compound, symmetry, system, functional, result, experimental value
Sr2CaPd3Si6, C2/m, on the lattice of Sr2CaNi3Si6, r2SCAN, min. optical phonon freq. at Γ (imag. as negative) 36.84 cm⁻¹, -
orthorhombic SrCu2GeSe4, "I222, No. 23", -, HSE06, computed energy gap 0.60 eV, -
orthorhombic chromium pentafluoride (CrF5), "P212121, No. 19", -, r2SCAN+U+rVV10, separation of the two highest valence bands in the VBM spin channel 0.00 eV, -
tetragonal Nb2CuSn, "P4/mmm, No. 123", -, r2SCAN, ρλ along the worst axis 13.0 ×10⁻¹⁶ Ω m², -
orthorhombic Ag5VS4F2, "Amm2, No. 38", -, r2SCAN, r2SCAN gap without SOC 0.45 eV, -
triclinic KPuSn2Cl8, "P-1, No. 2", -, r2SCAN+rVV10, separation of the two highest valence bands in the VBM spin channel 0.12 eV; splitting between the highest spin-up and highest spin-down valence states 1.08 eV, -
orthorhombic Sc2InAl2, "Cmmm, No. 65", -, r2SCAN, K_0 82 GPa, -
orthorhombic Zr6PdZn5, "Immm, No. 71", -, r2SCAN, mean Bader charge on zirconium atoms 1.17 e; mean Bader charge on palladium atoms -1.67 e; mean Bader charge on zinc atoms -1.07 e, -
hexagonal BaMgAsF, "P63mc, No. 186", -, r2SCAN+rVV10, D_calc 4.37 g cm⁻³; decomposition energy ΔE_d (compound minus competing phases) 55 meV/atom; cohesive energy E_c 4.29 eV/atom, -
orthorhombic InGaTe, "Imma, No. 74", -, HSE06, D_calc 5.96 g cm⁻³; decomposition energy ΔE_d (compound minus competing phases) 107 meV/atom, -
quaternary Heusler MnCoNiSn, F-43m, -, r2SCAN, spontaneous magnetization 1.26 T; P(E_F) 40 %, "saturation moment per atom 1.2 μB (5 K, magnetisation isotherm to 50 kOe)"
orthorhombic Sr2Pt5Si3, "Ibam, No. 72", -, r2SCAN, interband ε_2 at 0.5 eV 78; interband ε_2 at 0.75 eV 54; interband ε_2 at 1 eV 40; interband ε_2 at 1.25 eV 32; interband ε_2 at 1.5 eV 24; interband ε_2 at 2 eV 14, -